Computed values

* Li8ThSe6 [R-3]: r2SCAN volume 20.5 Å³/atom
* rhombohedral K3ScCl6 [R-3], uniaxially strained by +0.8% along [0001]: HSE06 calculated smallest direct gap 5.889 eV, energy relative to the unstrained cell 0.114 meV/atom, uniaxial stress, positive in tension 0.144 GPa
* monoclinic BaAgSbSe3 [P21/m]: r²SCAN+rVV10 calculated least direct gap 0.98 eV, calculated band gap with spin-orbit coupling 0.80 eV
* AuAl2(111)/1L-Sb2Te3: r²SCAN+rVV10 unrelaxed work of separation 0.803 J/m², spacing 2.722 Å, work function of the contact 4.445 eV
* SrCa2ZnF8 [P2/m]: r2SCAN quadrupole coupling size (Ca) 1.18 MHz, highest NQR line (Ca) 0.248 MHz, field gradient Vzz (Zn) 5.01 ×10²¹ V/m², field gradient's asymmetry (Zn) 0.82, quadrupole coupling size (Zn) 14.8 MHz, highest NQR line (Zn) 4.02 MHz
* cubic Zr9Co7In14 [Fm-3m]: r2SCAN (remark: metallic, and in good metals electrons carry most of the heat) bulk over shear modulus 1.94, longitudinal sound speed 4.73 km/s, transverse sound speed 2.61 km/s, mean sound speed 2.91 km/s, Debye temperature 322 K, minimum lattice thermal conductivity 0.76 W/(m K)
* orthorhombic NbPdSi [Pnma]: PBEsol volume 14.8 Å³/atom
* tetragonal ordered Hf0.5Ti0.5Mn [P4/mmm]: r2SCAN (remark: metallic, and in good metals electrons carry most of the heat) bulk over shear modulus 1.96, longitudinal sound speed 3.90 km/s, transverse sound speed 2.15 km/s, mean sound speed 2.40 km/s, Debye temperature 281 K, minimum lattice thermal conductivity 0.71 W/(m K)
* rhombohedral Ba2Ni2Ge [R-3m]: r²SCAN+rVV10 density 5.65 g/cm³
* monoclinic Rb2PaS3 [C2/m]: r²SCAN+rVV10 volume 30.1 Å³/atom
* hexagonal NiB [P63/mmc]: PBEsol+DMFT largest lasting moment of a d shell in the paramagnet 0.064 μB, largest instantaneous moment of a d shell 1.043 μB, mass enhancement of the quasiparticles 1.238
* monoclinic Y6O5F8 [P21/c]: r2SCAN electron density of states mass 1.6 m_e, effective density of conduction states at 300 K 5e+19 per cm³, distance to the next conduction band 0.00 eV, hole mass 2.2 m_e, hole density of states mass 4.0 m_e, effective density of valence states at 300 K 2e+20 per cm³
* 4H-SiC, C_i-Ti_Si complex: HSE06 metastable transition level above valence band (+2/+1) 1.02 eV, metastable transition level below conduction band (+2/+1) 2.12 eV, metastable transition level above valence band (+1/0) 1.00 eV, metastable transition level below conduction band (+1/0) 2.14 eV
* CsSrI3 [Cmcm]: r2SCAN density 4.11 g/cm³, energy above competing phases -11 meV/atom, cohesive energy 3.17 eV/atom; vs measured: CsSrI3 (Cmcm): density 4.25 g/cm³ (single crystal, Eu-doped)
* Ca2AlSi [Amm2], (010) surface, 19.9 Å film: SG4 density of states within about 0.2 eV of the Fermi level 0.454 states/eV per atom
* corundum-type Ga2O3, under biaxial strain of +2% in the (10-10) plane: HSE06 calculated band gap 4.21 eV; vs measured: unstrained Ga2O3 (α, corundum, R-3c): band gap 5.1 eV
* monoclinic Ta2VMnCo2 [C2/m]: PBEsol lowest optical phonon at the zone centre (negative if imaginary) 116.7 cm⁻¹
* amorphous Se-Ga-Te (27 at.% Ga and 27 at.% Te, balance Se): r²SCAN with HSE06's shift (remark: a learned potential made the glass) refractive index at 1550 nm 3.164
* triclinic KLuP2S6 [P-1]: r2SCAN mean Bader charge (K) 0.84 e, mean Bader charge (Lu) 2.02 e, mean Bader charge (P) 1.36 e, mean Bader charge (S) -0.93 e
* Na2UTi2S6 [C2/m]: r2SCAN cohesive energy 4.80 eV/atom, density 4.00 g/cm³, formation energy with spin-orbit coupling -1.645 eV/atom
* orthorhombic Y3Mg2RhIr2Zn [Amm2]: r2SCAN absorption of a small sphere in water (400 to 700 nm) 15 μm²/μm³, absorption of a small sphere in water (700 to 1350 nm) 4.3 μm²/μm³
* ferroelectric BaAl2O4: r2SCAN volume 14.9 Å³/atom; vs measured: volume 14.95 Å³/atom (diffraction)
* cubic NbFeIrGa [F-43m]: r2SCAN states at Fermi level with spin-orbit coupling 0.33 per eV per atom
* tetragonal CaCoZnGa2 [P4/mmm]: r2SCAN interband ε2 (3 eV) 18, interband ε2 (5 eV) 6.8
* orthorhombic ordered MgIn1.5Ga0.5 [Pmm2]: r2SCAN interband ε2 (0.5 eV) 137, interband ε2 (0.75 eV) 71, interband ε2 (1 eV) 35, interband ε2 (1.25 eV) 27, interband ε2 (1.5 eV) 19, interband ε2 (2 eV) 14
* GaYN2 [P-3m1]: rev-vdW-DF2 formation energy -0.91 eV/atom
* orthorhombic RhCu2Zn4 [Cmmm]: r2SCAN reflectance (450 nm) 61 %, reflectance (550 nm) 68 %, reflectance (633 nm) 70 %, reflectance (650 nm) 70 %
* orthorhombic MnSO3·3H2O [P212121]: r²SCAN+U+rVV10 mean Bader charge (Mn) 1.61 e, mean Bader charge (H) 0.64 e, mean Bader charge (S) 2.59 e, mean Bader charge (O) -1.34 e
* trigonal LiSrCdAsS [P-3m1]: r²SCAN+rVV10 formation energy -1.31 eV/atom
* monoclinic Sr5Ge2N6 [C2/c], C_N center, Wyckoff site 8f, x = 0.22, y = 0.07, z = 0.44, chemical potentials fixed by the decomposition phases: r²SCAN with HSE06 band edges formation energy with Fermi level at valence band top (charge +1) 3.65 eV, formation energy with Fermi level at valence band top (charge 0) 3.88 eV, formation energy with Fermi level at valence band top (charge -1) 5.31 eV
* hexagonal Ba5Al5Pb [P-6m2]: PBEsol + spin-orbit coupling superconducting temperature at other mu star (0.10) 0.41 K, superconducting temperature at other mu star (0.16) 0.00 K
* hexagonal SrAuGe [P-6m2]: r2SCAN permittivity at 633 nm (ε1) -6.2, permittivity at 633 nm (ε2) 11